FeCo7Ni4 (P-1)
functional: r²SCAN
magnetisation μ_0M: 1.69 T
electron spin polarisation at ε_F: -62 %

L12 Mn₃Rh
functional: r²SCAN
magnetisation μ_0M: 0.80 T
electron spin polarisation at ε_F: -53 %

Sr₂EuTaO₆ (R-3)
functional: r²SCAN
magnetisation μ_0M: 0.48 T

LaZnSi (Pmmm)
functional: r²SCAN
magnetisation μ_0M: 0.029 T
electron spin polarisation at ε_F: 8 %

Ti₃Mo₂Co (P4/mmm)
functional: r²SCAN
magnetisation μ_0M: 0.028 T
electron spin polarisation at ε_F: 2 %

C₂₂H₁₆Cl₂CuN₈O₈ (P-1)
functional: r²SCAN+rVV10
magnetisation μ_0M: 0.020 T

NiCl₆F₂ (C2/m)
functional: r²SCAN+U+rVV10
magnetisation μ_0M: 0.12 T
electron spin polarisation at ε_F: 31 %

Cs₂CrCl₅·4H₂O (C2/c)
functional: r²SCAN+U
magnetisation μ_0M: 0.096 T

MnCr2O4 (Fd-3m)
functional: r²SCAN+U
magnetisation μ_0M: 0.15 T
measured: saturation moment per atom 0.171 μB (spinel, 4 K)

Fe₃NiP₄ (Pm)
functional: r²SCAN
magnetisation μ_0M: 0.20 T
electron spin polarisation at ε_F: 30 %

C₁₂H₂₀CoN₁₀O₆ (P-1)
functional: r²SCAN+rVV10
magnetisation μ_0M: 0.077 T

FeNi (P4/nmm)
functional: r²SCAN
magnetisation μ_0M: 1.79 T
electron spin polarisation at ε_F: -66 %
measured: FeNi (Fm-3m): saturation magnetisation 1.6 T (300 K, saturation flux density, quasi-static)

Sr6NiAg (P-31c)
functional: r²SCAN
magnetisation μ_0M: 0.001 T
electron spin polarisation at ε_F: -7 %

Cs₂NaCeBr₆ double perovskite
functional: r²SCAN+U
magnetisation μ_0M: 0.030 T

Co₃Ga (Fm-3m)
functional: r²SCAN
magnetisation μ_0M: 1.28 T
electron spin polarisation at ε_F: -61 %

CaTaWO6 (P42nm)
functional: r²SCAN+U
magnetisation μ_0M: 0.10 T

EuNpO₄ (C2/c)
functional: r²SCAN+U
magnetisation μ_0M: 1.16 T

Rb₂ScTe₃O₁₂ (R-3m)
functional: r²SCAN
magnetisation μ_0M: 0.043 T
electron spin polarisation at ε_F: -99 %

CaZnV₂O₆ (P-1)
functional: r²SCAN+U
magnetisation μ_0M: 0.17 T

Cs₃Sc₂US₆ (C2/m)
functional: r²SCAN+rVV10
magnetisation μ_0M: 0.11 T
electron spin polarisation at ε_F: 88 %

hexagonal perovskite Ba₃NiIr₂O₉
functional: r²SCAN
magnetisation μ_0M: 0.34 T
electron spin polarisation at ε_F: -100 %

Cu₂MnS₃ (Fdd2)
functional: r²SCAN
magnetisation μ_0M: 0.32 T
electron spin polarisation at ε_F: 91 %

Eu₄OBr₆ (P6₃mc)
functional: r²SCAN+rVV10
magnetisation μ_0M: 1.07 T

Co₅GaB₂ (Immm)
functional: r²SCAN
magnetisation μ_0M: 0.89 T
electron spin polarisation at ε_F: -35 %

AgCdCr4Se8 (F-43m)
functional: r²SCAN
magnetisation μ_0M: 0.42 T
electron spin polarisation at ε_F: 58 %

Eu₂Mn₅Al₁₂ (R-3m)
functional: r²SCAN
magnetisation μ_0M: 0.79 T
electron spin polarisation at ε_F: -35 %

Y₈IrAg₂ (C2/m)
functional: r²SCAN
magnetisation μ_0M: 0.036 T
electron spin polarisation at ε_F: 15 %

GdMgPt (P-62m)
functional: r²SCAN
magnetisation μ_0M: 1.36 T
electron spin polarisation at ε_F: 27 %
measured: net moment 2.41 μB/atom

KPtO₃ (R-3)
functional: r²SCAN
magnetisation μ_0M: 0.16 T
electron spin polarisation at ε_F: -56 %

FeNi₆Ga (P4/mmm)
functional: r²SCAN
magnetisation μ_0M: 0.85 T
electron spin polarisation at ε_F: -46 %

Ta₂VSe₄S₂ (R3m)
functional: r²SCAN+rVV10
magnetisation μ_0M: 0.16 T
electron spin polarisation at ε_F: -1 %

La3O2Se2 (C2/m)
functional: r²SCAN
magnetisation μ_0M: 0.052 T
electron spin polarisation at ε_F: 43 %